According to r2SCAN shifted to the HSE06 gap, Ga1 O3 Sb1 (Cc) has an onset of direct absorption at 1 per μm of 4.33 eV, a theoretical onset above band gap of 0.91 eV, an onset of direct absorption at 10 per μm of 4.63 eV, a direct absorption at 589 nm of 0.00 per μm and an efficiency of an ideal solar cell 0.5 μm thick by direct absorption of 0.1 %.
At the DFT (r2SCAN) level, Cu3 F3 O4 P1 (R3) shows a hole mass (in the ab plane) of 38 m_e and a hole mass (along c) of 12 m_e.
At the DFT (r2SCAN) level, intermetallic NbRhIrZn (I-4m2) shows a states at the Fermi level per eV per atom of its element (Nb 4d) of 0.47, a states at the Fermi level per eV per atom of its element (Rh 4d) of 0.29, a states at the Fermi level per eV per atom of its element (Ir 5d) of 0.25 and a states at the Fermi level per eV per atom of its element (Zn 3d) of 0.010.
According to DFT (r2SCAN), the lead yttrium silver sulfide PbYAgS<sub>3</sub> (C2/m) has a mean Bader charge (Ag) of 0.38 e, a mean Bader charge (Pb) of 1.15 e, a mean Bader charge (Y) of 2.03 e and a mean Bader charge (S) of -1.19 e.
According to r2SCAN with HSE06 band edges, the point defect V<sub>As</sub> in platinum arsenide PtAs<sub>2</sub> (Pa-3) (remark: further charges may be stable) has a zero phonon line (hole capture at charge -1) of 0.46 eV, a relaxation energy (hole capture at charge -1) of 0.03 eV, an emission peak if radiative (hole capture at charge -1) of 0.43 eV and an emission width at 300 K (hole capture at charge -1) of 0.10 eV.
According to r2SCAN+U, YCrO3 (Pnma) has a vibrational free energy (50 K) of 69 meV/atom, a vibrational free energy (100 K) of 68 meV/atom, a vibrational free energy (200 K) of 61 meV/atom, a vibrational free energy (298 K) of 47 meV/atom, a vibrational free energy (600 K) of -32 meV/atom and a vibrational free energy (1000 K) of -192 meV/atom.
At the DFT (r2SCAN) level, the strontium gold scandium sulfide SrAuScS<sub>3</sub> (P2<sub>1</sub>/m) (calculated at 300 K) shows a median free path (heat carriers) of 10 nm, a median speed (heat carriers) of 1.7 km/s and a median lifetime (heat carriers) of 6.2 ps.
At the r2SCAN+rVV10 level, tetragonal strontium molybdate (101)/rhombohedral alumina (01-12) shows a work of separation of 0.913 J/m², a shortest distance across of 1.89 Å and an interface dipole of -2.07 eV.
According to DFT (r2SCAN), wurtzite-stannite Cu<sub>2</sub>MgSiSe<sub>4</sub> (temperature: 600, carriers: holes, doping: 19) has a mobility of holes at 600 K by AMSET along the second-best axis of 6 cm²/(V s), a share of polar phonons in the pure crystal's scattering of holes at 600 K of 96 %, a rate at which polar phonons scatter holes in the pure crystal at 600 K of 126.4 per ps, a mobility with 10¹⁹ holes per cm³ at 600 K by AMSET of 8 cm²/(V s), a conductivity with 10¹⁹ holes per cm³ at 600 K by AMSET of 13 S/cm and a peak power factor with holes at 600 K by AMSET along the best axis of 15.0 μW/(cm K²).
At the DFT (r2SCAN) level, the cerium copper scandium sulfide Ce<sub>2</sub>CuScS<sub>5</sub> (Cmc2<sub>1</sub>) shows a magnetisation of 0.063 T.
According to hybrid DFT (HSE06), the neutral point defect V<sub>Pt</sub> in Pt1 S2 Se2 Ti1 (Pm) (24-atom simulation cell, with respect to the elemental phases) (remark: doubtful: it includes the strain energy of another functional's geometry) has a formation energy of 2.76 eV.
According to DFT (r2SCAN), hafnium oxide with a crystalline vanadium overlayer, with 2 O/nm² at the interface (remark: a learned potential made the glass) has a work function of the parted electrode of 4.723 eV and a unrelaxed work of separation of 3.379 J/m².
According to DFT (r2SCAN), the (100) facet of tantalum molybdenum carbide TaMoC (P4/nmm) (half a plane of TaMoC termination above TaMoC) has a surface energy of 3.16 J/m2.
According to r2SCAN+U, Fe7 O12 Si2 (C2/c) has a nearest neighbours (Si–O) of 1.65 Å and a nearest neighbours (Fe–O) of 1.88 Å.
According to LAK, NiPtO3 (R-3) has a theoretical smallest direct gap of 2.299 eV.
At the DFT (r2SCAN) level, intermetallic V<sub>4</sub>MnRu (P4/mmm) shows a states at the Fermi level of 0.45 per eV per atom.
According to r2SCAN+rVV10, the cesium rubidium rhenium sulfide CsRbReS<sub>4</sub> (P2<sub>1</sub>/m) has a sizes of spin moments (with spin-orbit coupling, Re) of 0.43 μB and a net spin moment (with spin-orbit coupling) of 0.97 μB per formula unit.
According to DFT (r2SCAN), the scandium ruthenium silicide Sc<sub>3</sub>Ru<sub>2</sub>Si<sub>4</sub> (C2/m) has a nearest neighbours (Ru–Si) of 2.32 Å and a nearest neighbours (Sc–Si) of 2.73 Å.
According to DFT (r2SCAN), Mn3Fe4 (I4/mmm) has a states at the Fermi level per eV per atom of its element (Mn 3d) of 0.43 and a states at the Fermi level per eV per atom of its element (Fe 3d) of 0.74.
According to DFT (r2SCAN), the hafnium iron phosphide HfFeP (Pnma) has a log moment slope with log volume of 1.94 and a hydrostatic bulk modulus of 169 GPa.
According to DFT (PBEsol), CsRbAl2S4 (C2) (-1% uniaxial strain along [010]) has an energy relative to the unstrained cell of 0.174 meV/atom and a uniaxial stress, positive in tension of -0.194 GPa.
In the lab, C10H24N2O4 (C2/m) shows a volume of 9.15 Å³/atom (298 K, diffraction). At the r2SCAN+rVV10 level, C<sub>10</sub>H<sub>24</sub>N<sub>2</sub>O<sub>4</sub> (C2/m) shows a volume of 8.4 Å³/atom.
According to DFT (r2SCAN), the yttrium magnesium boride YMgB<sub>4</sub> (Pbam) has a states at the Fermi level of 0.13 per eV per atom.
At the DFT (r2SCAN) level, the lutetium aluminum gallium nitride Lu<sub>2</sub>Al<sub>2</sub>GaN<sub>5</sub> (R-3m) shows a hole mass (harmonic mean over directions) of 0.537 m_e.